Computed values

Y6BiSb5 (C2/m) | HSE06 | calculated band gap 0.00 eV
rhombohedral Pb₄STe₃ (R-3m, rhombohedral) | r²SCAN | calculated band gap 0.93 eV
CaFe2O4-type La₂BaO₄ | DD-r2SCANH with spin-orbit coupling | calculated band gap 5.43 eV
monoclinic Sn₂Cu₂Rb₃Cs (Pm, monoclinic), +1% biaxial strain parallel to (010) | HSE03 | calculated band gap 0.00 eV
orthorhombic GaRh₃La₃ (Cmcm, orthorhombic) | r²SCAN | calculated band gap 0.00 eV
AgCo2NiF8 (Cmmm), (010) surface, 10.2 Å film | HSE06 (remark: not the ground state) | calculated band gap 0.00 eV
monoclinic MgSiSe₃ (P2₁/c, monoclinic) | r2SCAN+rVV10 | calculated band gap 2.23 eV
trigonal Pb₂BaTe₃ (P-3m1, trigonal), -1% biaxial strain parallel to (0001) | GLLB-SC | calculated band gap 2.30 eV
C14H10N4O4 (P-1), -0.8% uniaxial strain along [100] | HSE06+D3(BJ) | calculated band gap 4.25 eV
orthorhombic TiY₂O₅ (Pnma, orthorhombic) | G0W0 with spin-orbit coupling | calculated band gap 4.23 eV
1T-TaTe2 (P-3m1), sheet, 4 layers | HSE06+D3(BJ) | calculated band gap 0.00 eV; vs experimental value: bulk TaTe2 (C2/m): band gap 0 eV (metallic, no gap)
CaY2MoO6 (P1) | r2SCAN+U | calculated band gap 1.81 eV
trigonal La₂GeBr₂ (P-3m1, trigonal) | HSE12s | calculated band gap 0.56 eV
monoclinic Ag₃TlF₇ (Cm, monoclinic) | HSE06 | calculated band gap 0.45 eV
GaAl4P2As3 (Imm2), (100) surface, 7.9 Å film | HSE06 | calculated band gap 1.86 eV
monoclinic Hf₂CsCl₉ (P2/c, monoclinic) | GW (G0W0@r2SCAN) | calculated band gap 6.77 eV